Simulation summary

Experimentally, Cs2MoCl6 (Fm-3m) has a volume of 29.58 Å³/atom (293 K, diffraction). r²SCAN+U+rVV10 predicts that Cs2MoCl6 (Fm-3m) has a volume of 29.4 Å³ per atom.
Experiment gives Ru2NbAl (Fm-3m) a volume of 14.43 Å³/atom (diffraction). DFT-r2SCAN gives Heusler Ru2NbAl a volume of 14.6 Å³ per atom.
DFT-r2SCAN gives Nd4Ni2PbSb3 (No. 35) a volume of 27.0 Å³ per atom.
Experiment gives MoS2 (P63/mmc) a volume of 17.73 Å³/atom (diffraction). r²SCAN+D4 predicts that 2H-MoS2 has a volume of 18.3 Å³ per atom.